## Sr4Se3S [R-3m], at 600 K
r²SCAN+rVV10 results
lattice thermal conductivity (a): 4.2 W/(m K)
lattice thermal conductivity (b): 4.2 W/(m K)
lattice thermal conductivity (c): 3.8 W/(m K)

## Ti2Fe3Ir [P63/mmc]
DFT (r2SCAN) results
volume: 13.9 Å³ per atom

## FeBr3 [P1, #1]
r²SCAN+U+rVV10 shifted to the HSE06 gap results
refractive index at 589 nm (along a): 2.07
refractive index at 589 nm (at 47° from c): 2.24
refractive index at 589 nm (at 34° from b): 2.37

## MnHgCl6 [R-3m, #166]
r²SCAN+U+rVV10 results
nearest neighbours (Mn–Cl): 2.30 Å
nearest neighbours (Hg–Cl): 2.67 Å

## Ti2BaO5 [Pnma, #62], +1.5% biaxial strain in the (100) plane, other dimensions held
DFT (r2SCAN) results
computed band gap: 3.24 eV
expt.: unstrained Ti2BaO5 (C2): band gap = 3.4 eV (single crystal, optical absorption edge)

## Hf3GaGd2N3 [C2/m, #12]
DFT (r2SCAN) results
density: 11.13 g/cm³
energy above competing phases: 29 meV/atom
cohesive energy: 6.36 eV/atom
states at Fermi level: 0.30 per eV per atom

## InRuF6 [R-3]
r²SCAN and HSE06 results
static dielectric constant: 5.3

## Rb4OIBr [Cmcm]
DFT (r2SCAN) results
r2SCAN gap without the coupling: 1.12 eV

## Sn2AuAgTe4 [P2/m, #10]
hybrid DFT (HSE06) results
computed band gap with spin-orbit coupling: 0.00 eV

## Th3P4-type Nd3Te4
r²SCAN+rVV10 results
mean Bader charge (Nd): 1.64 e
mean Bader charge (Te): -1.23 e

## C16H13BrO4 [P-1, #2]
r²SCAN + spin-orbit coupling results
valence spin splitting: 0.00 meV
valence spin splitting coefficient α: 0.00 eV Å
conduction spin splitting: 0.00 meV
conduction spin splitting coefficient α: 0.00 eV Å

## NbTa2B6 [P6/mmm, #191], interstitial H (H_i)
DFT (r2SCAN) results
binding energy of one added H atom: -2.54 eV
volume that one added H atom takes up: 2.8 Å³
change of the cell's net moment with one H atom added: 0.00 μB

## SrN [C2/m, #12], at 300 K
DFT (r2SCAN) results
lattice thermal conductivity (b): 6.2 W/(m K)
lattice thermal conductivity (c): 4.3 W/(m K)

## Ga2Au4Mg2Sr3 [P-3m1, #164]
DFT (r2SCAN) results
unscreened plasma energy of free electrons: 4.39 eV
least unscreened plasma energy over polarisations: 3.55 eV
lowest plasmon: 3.89 eV
width of clear window above plasmon: 0.00 eV
plasmonic quality −ε1/ε2 at 633 nm: 0.62
sunlight absorbed by an opaque piece: 32 %

## Ga5AgSc3 [P-62m, #189]
DFT (r2SCAN) results
resistivity rise at 300 K: 0.36 % per K
resistivity at 77 K: 11 μΩ cm
resistivity of 8nm wire along best of three axes at 300 K: 80 μΩ cm
current weighted mean free path at 300 K: 3.8 nm
Drude lifetime at 300 K: 7.5 fs
electronic thermal conductivity by Wiedemann Franz at 300 K: 11 W/(m K)

## CrO2(100) [P42/mnm]/CaSe(100) [Fm-3m]
r²SCAN+rVV10 with HSE06 band edges results
remark: this method failed a lab check: a barrier's change between two metals on one substrate
electron barrier: 2.67 eV
hole barrier: 0.180 eV

## InZnMg6 [P-6m2, #187]
DFT (r2SCAN) results
quadrupole coupling size (In): 17.7 MHz
highest NQR line (In): 2.94 MHz

## AuMoTi2 [Fm-3m, #225]
EAM (force field) results
volume: 17.6 Å³ per atom

## Rb2TeSe2 [Cmc21, #36], (010) face, Te-terminated, with 2 Se beneath, from the bulk band edges
r²SCAN+rVV10 results
surface ionization energy: 4.61 eV

## Mo8Nb [I4/mmm, #139]
DFT (r2SCAN) results
formation energy: -0.04 eV per atom

## Zr3AlN(001) [Cmcm] covered by YPt3(111) [Pm-3m]
r²SCAN+rVV10 results
work of separation: 3.82 J/m²
shortest distance across: 2.43 Å
contact potential: 0.449 eV

## HfRh3 on GaN(0001)
r²SCAN with HSE06 band edges results
remark: this method failed its lab check
electron barrier: 1.56 eV
hole barrier: 1.60 eV

## ZnHgSe2 [Cm, #8], at 4 GPa
DFT (PBEsol) results
lowest optical phonon at the zone centre (negative if imaginary): 12.50 cm⁻¹

## Hf3InN2 [P63/mmc, #194]
DFT (r2SCAN) results
states at Fermi level with spin-orbit coupling: 0.39 per eV per atom

## Fr2KLaF6 [Fm-3m]
hybrid DFT (HSE06) results
computed least direct gap: 7.82 eV
computed band gap with spin-orbit coupling: 7.68 eV
computed least direct gap with spin-orbit coupling: 7.68 eV

## LaCa3Se4 [I4/mmm, #139]
r²SCAN+rVV10 results
field gradient Vzz (La): 2.08 ×10²¹ V/m²
field gradient's asymmetry (La): 0.00
quadrupole coupling size (La): 10.4 MHz
highest NQR line (La): 2.22 MHz

## GaMnIr2 [Fm-3m, #225]
DFT (r2SCAN) results
absorption of a small sphere in water (400 to 700 nm): 10 μm²/μm³
absorption of a small sphere in water (700 to 1350 nm): 5.8 μm²/μm³

## BaMg3C4O12 [R32, #155], Mg vacancy (V_Mg), in the growth that favours it most
r²SCAN with HSE06 band edges results
remark: further charges may be stable
formation energy with Fermi level at valence band top (charge +2): 3.86 eV
formation energy with Fermi level at valence band top (charge +1): 4.28 eV
formation energy with Fermi level at valence band top (charge -1): 3.94 eV
formation energy with Fermi level at valence band top (charge -2): 6.45 eV

## YHf2B6 [P6/mmm]
DFT (PBEsol) results
remark: without LO-TO splitting
highest zone-center phonon: 817 cm⁻¹

## Ga2Ni4YLa [P-6m2, #187]
PET-OMat-S (machine-learned potential) results
volume: 17.4 Å³ per atom

## MnSn2TaO8 [Cmmm]
r²SCAN+U results
computed least direct gap slope with log volume: -3.71 eV
log moment slope with log volume: 0.22
hydrostatic bulk modulus: 216 GPa

## Ga3Ba2Si2 [C2/m, #12]
DFT (r2SCAN) results
field gradient Vzz (Ba): 1.45 ×10²¹ V/m²
field gradient's asymmetry (Ba): 0.80
quadrupole coupling size (Ba): 8.26 MHz
highest NQR line (Ba): 4.55 MHz
field gradient Vzz (Si): 1.48 ×10²¹ V/m²
field gradient's asymmetry (Si): 0.59